Calculated properties

Within r²SCAN, AuRhTi (Cmcm, #63) is found to have an absorptive part of the interband relative permittivity at 0.5 eV of 59, an absorptive part of the interband relative permittivity at 0.75 eV of 42, an absorptive part of the interband relative permittivity at 1 eV of 28, an absorptive part of the interband relative permittivity at 1.25 eV of 22, an absorptive part of the interband relative permittivity at 1.5 eV of 23 and an absorptive part of the interband relative permittivity at 2 eV of 30.

Within r²SCAN+rVV10, NpS6Tl3U2 (C2/m, #12) is found to have a U-site μ_spin magnitude (incl. SOC) of 2.34 μB and a Np-site μ_spin magnitude (incl. SOC) of 3.53 μB.

Within LDA, Ti4CoIrAl4 (P-1) is found to have a density of states within about 0.4 eV of the Fermi energy of 0.875 states/eV per atom and a max. atomic spin moment ms of 0.000 μB.

lithium bismuthide (P63/mmc, #194) was studied in PBEsol, where its lowest zone-center optical phonon frequency (negative if imaginary) equals 37.93 cm⁻¹.

Se3Ti2 (P-31c, #163) was studied in HSE06, where its calculated smallest direct gap equals 0.93 eV.

Within HSE06, Ag2BaGeS4 (I222, #23) is found to have a calculated smallest direct gap of 1.80 eV and a bandgap calculated with spin–orbit coupling (SOC) of 1.66 eV. When Ag2BaGeS4 (I-42m) is measured, the band gap is 2.02 eV (powder, UV-Vis-NIR diffuse reflectance).

Within r²SCAN, Cu2ScZn10 (Fmmm, #69) is found to have a worst-axis resistivity scaling figure of merit ρ0 × λ of 13.6 ×10⁻¹⁶ Ω m².

Within r²SCAN+SOC, Cd5ZnS2Te4 (P3m1) is found to have a conduction-band effective mass of 0.10 m_0.

Free holes in MgN4WZn2 (I-42m, #121) was studied in r²SCAN with spin–orbit coupling, where its Seebeck coefficient α for a doping density of 1e+18/cm³ at 600 K equals 717 uV/K, its Seebeck coefficient α for a doping density of 1e+19/cm³ at 600 K equals 520 uV/K, its Seebeck coefficient α for a doping density of 1e+20/cm³ at 600 K equals 333 uV/K and its Seebeck coefficient α for a doping density of 1e+21/cm³ at 600 K equals 181 uV/K.

AmCl6NaRb2 (C2/m, #12) was studied in r²SCAN+rVV10 shifted to the HSE06 gap, where its long-wavelength limit of the optical refractive index n∞ equals 1.61, its optical permittivity ε_opt equals 2.60, its real part of the complex refractive index at 589 nm equals 1.63, its double refraction at long wavelengths equals 0.016, its birefringence Δn at 589 nm equals 0.017 and its constringence equals 47.

Within r²SCAN, PdSnTm (P-62m, #189) (remark: without LO-TO splitting) is found to have a highest Γ-point phonon frequency of 190 cm⁻¹.

Within r²SCAN+rVV10, Bi2NOSr6 (Fm-3m, #225) is found to have an absorptive part of the interband relative permittivity at 3 eV of 8.5 and an absorptive part of the interband relative permittivity at 5 eV of 5.5.